Simulation summary

[r²SCAN] monoclinic Ru₃YbBa₄O₁₂ [Cm], at 300 K: phononic part of the thermal conductivity = 2.1 W m⁻¹ K⁻¹, monoisotopic lattice thermal conductivity = 2.1 W m⁻¹ K⁻¹, lattice thermal conductivity of a polycrystal with 100 nm grains = 1.7 W m⁻¹ K⁻¹, lattice thermal diffusivity = 0.87 mm²/s, C_V = 2.37 MJ/(m³ K), heat-capacity-weighted mean anharmonic linewidth relative to frequency (%) = 2.3
[r²SCAN] alpha-MgH2 [P42/mnm], at 600 K: phononic part of the thermal conductivity = 15 W m⁻¹ K⁻¹, monoisotopic lattice thermal conductivity = 16 W m⁻¹ K⁻¹, lattice thermal conductivity of a polycrystal with 100 nm grains = 12 W m⁻¹ K⁻¹, lattice thermal diffusivity = 5.0 mm²/s, C_V = 3.04 MJ/(m³ K), heat-capacity-weighted mean anharmonic linewidth relative to frequency (%) = 4.4
[r2SCAN+rVV10] orthorhombic Dy₂BaS₄ [Pnma], at 600 K: κ_lat (a axis) = 1.4 W m⁻¹ K⁻¹, κ_lat (b axis) = 2.7 W m⁻¹ K⁻¹, lattice thermal conductivity κ_l in the c direction = 1.5 W m⁻¹ K⁻¹
[r²SCAN] stranskiite (CuZn₂As₂O₈), at 300 K: phononic part of the thermal conductivity = 5.8 W m⁻¹ K⁻¹, monoisotopic lattice thermal conductivity = 5.8 W m⁻¹ K⁻¹, lattice thermal conductivity of a polycrystal with 100 nm grains = 3.9 W m⁻¹ K⁻¹, lattice thermal diffusivity = 2.3 mm²/s, C_V = 2.56 MJ/(m³ K), heat-capacity-weighted mean anharmonic linewidth relative to frequency (%) = 2.0
[r²SCAN] rhombohedral OsSr₃LiO₆ [R3̄c], at 300 K: κ_lat (a axis) = 3.1 W m⁻¹ K⁻¹, κ_lat (b axis) = 3.1 W m⁻¹ K⁻¹, lattice thermal conductivity κ_l in the c direction = 3.4 W m⁻¹ K⁻¹
[r²SCAN] orthorhombic MoYN₃ [Cmcm], at 600 K: κ_lat (a axis) = 9.6 W m⁻¹ K⁻¹, κ_lat (b axis) = 3.8 W m⁻¹ K⁻¹, lattice thermal conductivity κ_l in the c direction = 7.3 W m⁻¹ K⁻¹
[r²SCAN] γ-Y2Si2O7 [P21/c], at 300 K: κ_lat (a axis) = 5.5 W m⁻¹ K⁻¹, κ_lat (b axis) = 5.7 W m⁻¹ K⁻¹, lattice thermal conductivity κ_l in the c direction = 6.2 W m⁻¹ K⁻¹; vs measured: Y2Si2O7 (C2/m): thermal conductivity 6.3 W/(m K) (polycrystal, 295 K, steady-state thermoreflectance)
[r2SCAN+U] trigonal GaNiAgF₆ [P3̄1c], at 300 K: κ_lat (a axis) = 2.5 W m⁻¹ K⁻¹, κ_lat (b axis) = 2.5 W m⁻¹ K⁻¹, lattice thermal conductivity κ_l in the c direction = 1.1 W m⁻¹ K⁻¹
[r2SCAN+U+rVV10] α-vanadium oxysulfate, at 600 K: phononic part of the thermal conductivity = 6.4 W m⁻¹ K⁻¹, monoisotopic lattice thermal conductivity = 6.4 W m⁻¹ K⁻¹, lattice thermal conductivity of a polycrystal with 100 nm grains = 5.2 W m⁻¹ K⁻¹, lattice thermal diffusivity = 2.0 mm²/s, C_V = 3.21 MJ/(m³ K), heat-capacity-weighted mean anharmonic linewidth relative to frequency (%) = 2.3
[r2SCAN+rVV10] L-antimony(III) oxide fluoride, at 300 K: phononic part of the thermal conductivity = 3.0 W m⁻¹ K⁻¹, monoisotopic lattice thermal conductivity = 3.0 W m⁻¹ K⁻¹, lattice thermal conductivity of a polycrystal with 100 nm grains = 2.6 W m⁻¹ K⁻¹, lattice thermal diffusivity = 1.4 mm²/s, C_V = 2.13 MJ/(m³ K), heat-capacity-weighted mean anharmonic linewidth relative to frequency (%) = 4.0
[r²SCAN] orthorhombic barium yttrium oxide [Pnma], at 300 K: κ_lat (a axis) = 4.0 W m⁻¹ K⁻¹, κ_lat (b axis) = 8.6 W m⁻¹ K⁻¹, lattice thermal conductivity κ_l in the c direction = 3.3 W m⁻¹ K⁻¹; vs measured: thermal conductivity 3.9 W/(m K) (polycrystal, 88% dense, 298 K, laser flash with Neumann-Kopp heat capacity), thermal conductivity 3.1 W/(m K) (orthorhombic, 298 K)
[r²SCAN] alpha-trizinc bis(orthophosphate) [C2/c], at 600 K: κ_lat (a axis) = 1.4 W m⁻¹ K⁻¹, κ_lat (b axis) = 1.3 W m⁻¹ K⁻¹, lattice thermal conductivity κ_l in the c direction = 1.1 W m⁻¹ K⁻¹
[r²SCAN] Ba3ZnSb2O9 [P-3m1], at 600 K: κ_lat (a axis) = 2.2 W m⁻¹ K⁻¹, κ_lat (b axis) = 2.2 W m⁻¹ K⁻¹, lattice thermal conductivity κ_l in the c direction = 1.9 W m⁻¹ K⁻¹
[r²SCAN] monoclinic beryllium polyphosphate [P2₁/c], at 600 K: phononic part of the thermal conductivity = 2.5 W m⁻¹ K⁻¹, monoisotopic lattice thermal conductivity = 2.5 W m⁻¹ K⁻¹, lattice thermal conductivity of a polycrystal with 100 nm grains = 2.3 W m⁻¹ K⁻¹, lattice thermal diffusivity = 0.84 mm²/s, C_V = 2.93 MJ/(m³ K), heat-capacity-weighted mean anharmonic linewidth relative to frequency (%) = 4.3
[r²SCAN] GaTaO4 [Pna21], at 300 K: phononic part of the thermal conductivity = 4.3 W m⁻¹ K⁻¹, monoisotopic lattice thermal conductivity = 4.3 W m⁻¹ K⁻¹, lattice thermal conductivity of a polycrystal with 100 nm grains = 3.1 W m⁻¹ K⁻¹, lattice thermal diffusivity = 1.5 mm²/s, C_V = 2.89 MJ/(m³ K), heat-capacity-weighted mean anharmonic linewidth relative to frequency (%) = 2.4
[r²SCAN] tetragonal MnSmSbO [P4/nmm], at 300 K: phononic part of the thermal conductivity = 5.9 W m⁻¹ K⁻¹, monoisotopic lattice thermal conductivity = 5.9 W m⁻¹ K⁻¹, lattice thermal conductivity of a polycrystal with 100 nm grains = 3.9 W m⁻¹ K⁻¹, lattice thermal diffusivity = 3.2 mm²/s, C_V = 1.85 MJ/(m³ K), heat-capacity-weighted mean anharmonic linewidth relative to frequency (%) = 1.2
[r²SCAN] benitoite-type BaSi₄O₉, at 300 K: phononic part of the thermal conductivity = 5.1 W m⁻¹ K⁻¹, monoisotopic lattice thermal conductivity = 5.2 W m⁻¹ K⁻¹, lattice thermal conductivity of a polycrystal with 100 nm grains = 4.2 W m⁻¹ K⁻¹, lattice thermal diffusivity = 2.4 mm²/s, C_V = 2.10 MJ/(m³ K), heat-capacity-weighted mean anharmonic linewidth relative to frequency (%) = 1.3
[r²SCAN] orthorhombic magnesium sulphate [Pnma], at 600 K: κ_lat (a axis) = 2.6 W m⁻¹ K⁻¹, κ_lat (b axis) = 3.0 W m⁻¹ K⁻¹, lattice thermal conductivity κ_l in the c direction = 2.9 W m⁻¹ K⁻¹
[r2SCAN+U] Na2Ti3Cl8 [C2/m], at 300 K: κ_lat (a axis) = 1.9 W m⁻¹ K⁻¹, κ_lat (b axis) = 1.9 W m⁻¹ K⁻¹, lattice thermal conductivity κ_l in the c direction = 1.5 W m⁻¹ K⁻¹
[r²SCAN] orthorhombic ordered Hg₀.₂₅Zn₀.₇₅S [Pmn2₁], at 300 K: κ_lat (a axis) = 4.6 W m⁻¹ K⁻¹, κ_lat (b axis) = 3.7 W m⁻¹ K⁻¹, lattice thermal conductivity κ_l in the c direction = 4.4 W m⁻¹ K⁻¹
[r²SCAN] SbO2 [Pna21], at 600 K: phononic part of the thermal conductivity = 3.0 W m⁻¹ K⁻¹, monoisotopic lattice thermal conductivity = 3.0 W m⁻¹ K⁻¹, lattice thermal conductivity of a polycrystal with 100 nm grains = 2.4 W m⁻¹ K⁻¹, lattice thermal diffusivity = 1.0 mm²/s, C_V = 2.93 MJ/(m³ K), heat-capacity-weighted mean anharmonic linewidth relative to frequency (%) = 3.7
[r2SCAN+U] orthorhombic PdCoMgO₄ [Imma], at 600 K: κ_lat (a axis) = 10 W m⁻¹ K⁻¹, κ_lat (b axis) = 13 W m⁻¹ K⁻¹, lattice thermal conductivity κ_l in the c direction = 8.8 W m⁻¹ K⁻¹
[r²SCAN] CuIn5S8 [C2], at 300 K: phononic part of the thermal conductivity = 4.9 W m⁻¹ K⁻¹, monoisotopic lattice thermal conductivity = 4.9 W m⁻¹ K⁻¹, lattice thermal conductivity of a polycrystal with 100 nm grains = 2.5 W m⁻¹ K⁻¹, lattice thermal diffusivity = 3.2 mm²/s, C_V = 1.52 MJ/(m³ K), heat-capacity-weighted mean anharmonic linewidth relative to frequency (%) = 1.5
[r2SCAN+rVV10] Cs2PdI2Br4 [I4/mmm], at 300 K: κ_lat (a axis) = 0.43 W m⁻¹ K⁻¹, κ_lat (b axis) = 0.43 W m⁻¹ K⁻¹, lattice thermal conductivity κ_l in the c direction = 0.50 W m⁻¹ K⁻¹